Simulation summary

r2SCAN predicts that Pd6Cu3Sn (No. 11) has an average volume per atom of 14 Å³/atom.
r2SCAN gives NaTi3N4 (No. 166) an average volume per atom of 10 Å³/atom.
r2SCAN+rVV10 predicts that GeV2Se5 (No. 2) has an average volume per atom of 22 Å³/atom.
HSE12s predicts that LaZn2Sb (No. 123) has an average volume per atom of 24 Å³/atom.
r2SCAN gives a disordered solid solution of InP0.067N0.933 (No. 186) an average volume per atom of 16 Å³/atom.
r2SCAN gives CaNi2Ga (No. 194) an average volume per atom of 18 Å³/atom.
r2SCAN predicts that Ti2Ni2Sn (Cmmm) has an average volume per atom of 15 Å³/atom.
MS2 predicts that Sr2SnPbH12 (R-3) has an average volume per atom of 12 Å³/atom.
PBEsol gives Sc3CoCu2Al3 (No. 189) an average volume per atom of 16 Å³/atom.
r2SCAN predicts that Ca2Rh4PtSb3 (No. 115) has an average volume per atom of 20 Å³/atom.
r2SCAN predicts that Cs2CaH4 (I4/mmm) has an average volume per atom of 23 Å³/atom.
Experimentally, unstrained YVO4 (I41/amd) has a volume of 13.28 Å³/atom (diffraction). PET-OMat-S (machine-learned potential) gives YVO4 (No. 141) ((100)-plane biaxial strain: -2%) an average volume per atom of 13 Å³/atom.
r2SCAN predicts that VMoB2 (No. 6) has an average volume per atom of 10 Å³/atom.
HSE06+D3 predicts that TmOBr (No. 129) has an average volume per atom of 19 Å³/atom.
PBEsol gives luzonite-type In0.25Ga0.75N (+1% axial strain in the [110] direction) an average volume per atom of 12 Å³/atom.
r2SCAN predicts that MgPd2Ag2 (C2/m) has an average volume per atom of 16 Å³/atom.
r2SCAN+U gives W3O5NH (P31m) an average volume per atom of 12 Å³/atom.
r2SCAN+rVV10 predicts that Ba2ZnZrS5 (No. 36) has an average volume per atom of 25 Å³/atom.
In experiments on ZnSe (F-43m), the volume is 22.76 Å³/atom (diffraction). HSE06+D3 gives ZnSe (Fm-3m) an average volume per atom of 18 Å³/atom.
r2SCAN predicts that Au4CuBi4 (I-42m) has an average volume per atom of 24 Å³/atom.
r2SCAN predicts that CsZnBiBr6 (No. 149) has an average volume per atom of 40 Å³/atom.
r2SCAN+U predicts that Ni2CoNpO8 (Cmmm) has an average volume per atom of 10 Å³/atom.
HISS predicts that HfNb2C2 (No. 12) has an average volume per atom of 14 Å³/atom.
r2SCAN+U gives Na5Np3O12 (No. 189) an average volume per atom of 14 Å³/atom.